We ran PET-MAD-S 1.6 (machine-learned potential) on monoclinic ZrO2 (space group P21/c) and found that its volume is 11.8 Å³/atom. Measurements on ZrO2 (P21/c) find a volume of 11.70 Å³/atom (diffraction).
We ran PBE0@PBE on corundum-type indium sesquioxide(0001) (space group R-3c, #167) (d_slab = 14.8 Å) and found that its theoretical smallest direct gap is 3.167 eV. Measurements on bulk In2O3 (bixbyite, Ia-3) find a band gap of 2.93 eV.
When CsSr3GeCl3 (space group Pm-3m, #221) is calculated with DFT-r2SCAN, the magnetic moment is 0.00 μB/atom.
When KPdCrF6 (space group R3, #146) is calculated with DFT-r2SCAN, the largest atomic moment is 2.46 μB, the magnetisation is 0.44 T and the lead of parallel spins over the best other order is 21 meV per magnetic atom.
When TiTaRuAl (space group P4mm, #99) is calculated with LDA+SOC, the density of states within about 0.2 eV of the Fermi level is 1.081 states/eV per atom and the mean Fermi velocity is 2.491 10⁵ m/s.
When Ti3TcC2As2 (space group P3m1, #156) is calculated with DFT-PBEsol, the density is 6.74 g/cm³ and the states at Fermi level is 0.74 per eV per atom.
We ran DFT-r2SCAN on ZnBe3O4 (space group P6_3mc, #186) and found that its magnetic moment is 0.00 μB/atom.
When Co2F7 (space group Cm, #8) is calculated with DFT-r2SCAN, the density is 3.58 g/cm³ and the cohesive energy is 3.65 eV/atom.
When LaOsIrP (space group P4/nmm, #129) is calculated with DFT-r2SCAN, the volume is 19.7 Å³/atom.
We ran DFT-r2SCAN on KCdScTe3 (space group Cmmm, #65) and found that its formation energy is -1.12 eV/atom.
We ran r²SCAN+rVV10 on phosphorus incorporated on the sulfur sublattice in sodium yttrium sulfide (space group R-3m, #166) and found that its room-temperature width of the acceptor's emission band is 0.39 eV and its defect's Huang-Rhys factor is 16.8.
When SnSi7C8 (space group Pm) is calculated with DFT-r2SCAN, the static dielectric constant is 10.4.
We ran r²SCAN+rVV10 on Cs2CaScI6 (space group Imm2, #44) and found that its mass that the first step gives off as I is 22.8 %.
When U6Co9B4 (space group P6/mmm, #191) is calculated with DFT-r2SCAN, the magnetic moment is 0.23 μB/atom.
When wurtzite ZnS (space group P63mc) (at 5 GPa) is calculated with DFT-r2SCAN, the electron effective mass is 0.21 m_e. Measurements on ZnS (P63mc) at ambient pressure find an electron mass of 0.28 m_e (experimental value quoted from Madelung's 1992 compilation).
When Na3NbO4 (space group P63mc) is calculated with DFT-r2SCAN, the formation energy is -2.39 eV/atom.
When MnV3O4 (space group I4/mmm, #139) (double counting: following, kelvin: 600) is calculated with PBEsol+DMFT at 600 K, the magnetic ions' share of the states at the poorer edge of the gap by DMFT, taken as 0 if there is no gap or a wide band sets it is 81 %.
We ran DFT-r2SCAN on KNaGeF6 (space group P312, #149) and found that its magnetic moment is 0.00 μB/atom.
When ZnSiP2 (space group P-4m2) is calculated with DFT-r2SCAN, the volume is 18.9 Å³/atom.
When ScNiSn (space group F-43m, #216) is calculated with DFT-r2SCAN, the magnetic moment is 0.00 μB/atom.
When rock-salt BaSe (space group Fm-3m) (at 1.5 GPa) is calculated with DFT-PBEsol, the volume is 33.9 Å³/atom. Experiment gives BaSe (Fm-3m) at ambient pressure a volume of 35.94 Å³/atom (diffraction).
We ran r²SCAN+U on vanadia (space group I2_13, #199) and found that its density is 1.48 g/cm³ and its energy above competing phases is 74 meV/atom. In experiments on V2O5 (shcherbinaite, Pmmn), the density is 3.36 g/cm³ (synthetic).
When LaHgI3Br2 (space group Pm, #6) is calculated with r²SCAN+rVV10, the density is 5.27 g/cm³, the energy above competing phases is 40 meV/atom and the cohesive energy is 3.07 eV/atom.
When InSb2S4Cl (space group P2_1/m, #11) is calculated with r²SCAN+rVV10, the electron effective mass is 0.57 m_e.
We ran DFT-r2SCAN on B2 ScRh (space group Pm-3m, #221) and found that its phonon-limited resistivity at 300 K along the best direction in r2SCAN is 3.64 μΩ cm, its ratio of the highest to the lowest resistivity by direction in r2SCAN is 1, its phonon-limited resistivity at 77 K by Ziman's formula is 0.52 μΩ cm, its rise of the phonon-limited resistivity with temperature at 300 K in r2SCAN is 0.37 % per K, its Drude lifetime of the electrons at 300 K in r2SCAN is 65.6 fs and its plasma energy in r2SCAN is 4.53 eV.
We ran DFT-r2SCAN on cubic Zr2C (space group Fd-3m) and found that its width of the hyperbolic range of photon energy is 0.00 eV, its chroma C* is 18, its lightness L* is 76, its redness a* is 2, its yellowness b* is 18 and its least plasma energy over polarisations is 2.89 eV.
We ran PBE+D3(BJ) on an isolated sheet of MoSSe (space group Pm, #6) (N = 2 layers) and found that its cleavage energy is 0.58 J/m2.
When cubic Laves phase NaAu2 is calculated with DFT-r2SCAN, the density is 11.46 g/cm³, the cohesive energy is 3.03 eV/atom and the states at Fermi level is 0.25 per eV per atom.
When B32 lithium aluminide (-1% uniaxial deformation along [110]) is calculated with DFT-r2SCAN, the volume is 15.9 Å³/atom.
We ran DFT-r2SCAN on NaNGeO (space group R3m, #160) and found that its electron effective mass is 0.37 m_e.
We ran PBE force theorem on HfFeRu4Ge2 (space group I4_1/amd, #141) (transition: Curie) and found that its Curie-Weiss temperature by the force theorem is 569 K, its magnon bandwidth by the force theorem is 109 meV and its spin-wave stiffness by the force theorem is 276 meV Å².
When SbO2F (space group P2_1/c, #14) is calculated with DFT-HSE06, the theoretical band gap is 3.30 eV.